C5H11Cl2O3V (space group P-1) by HSE -> calculated minimum direct energy gap 3.44 eV, calculated E_g^SOC 3.41 eV
cadmium dichloride (CdCl2) (space group R-3m), on the r2SCAN+rVV10 structure by HSE -> calculated minimum direct energy gap 5.13 eV [measured: band gap 6.4 eV (single crystal, near-normal-incidence reflectance)]
BaSnS3 (space group P21/c) by HSE -> calculated minimum direct energy gap 3.19 eV, calculated E_g^SOC 3.13 eV
Ca2ZnRhO6 (space group C2/m) by HSE -> calculated minimum direct energy gap 1.30 eV
TlSrLaBr6 (space group P-31c) by HSE -> calculated minimum direct energy gap 4.76 eV, calculated E_g^SOC 4.36 eV, calculated direct band gap with SOC 4.40 eV
Ca3BN3 (space group P4/mmm) by HSE -> calculated minimum direct energy gap 1.42 eV, ρ 2.80 g cm⁻³, decomposition energy ΔE_d (compound minus competing phases) -41 meV/atom
BaAl2SiS6 (space group P1) by r²SCAN -> calculated minimum direct energy gap 3.38 eV
K8Ag2MoS8 (space group P2/c) by HSE -> calculated minimum direct energy gap 1.35 eV, calculated E_g^SOC 1.27 eV